According to PBEsol+SOC, CoPt3 (P4/nmm) has a N(E) within ~0.2 eV of E<sub>F</sub> of 1.329 states/eV per atom, a maximum local spin moment of 1.792 μ_B and a highest atom-resolved orbital moment m<sub>L</sub> in absolute value of 0.059 μ_B. Experiment gives CoPt3 (Pm-3m) an ordered moment of 1.64 μB (for Co, polarized neutron diffraction). According to WC, Cu<sub>2</sub>Ni<sub>3</sub>Y (P6/mmm) has a N(E) within ~0.2 eV of E<sub>F</sub> of 0.684 states/eV per atom. At the HSE06 level, GaCdSc (P-6m2) shows a N(E) within ~0.2 eV of E<sub>F</sub> of 0.467 states/eV per atom, a mean carrier speed at the Fermi energy of 6.432 10⁵ m/s, a modulus of rigidity (Hill average) of 49.12 GPa, an aggregate Young's modulus Y (VRH) of 121.8 GPa, an elastic modulus C<sub>11</sub> of 152.6 GPa and an elastic modulus C<sub>12</sub> of 58.60 GPa. At the rSCAN level, Al<sub>3</sub>InN<sub>2</sub>P<sub>2</sub> (P3m1) shows a N(E) within ~0.2 eV of E<sub>F</sub> of 0.076 states/eV per atom.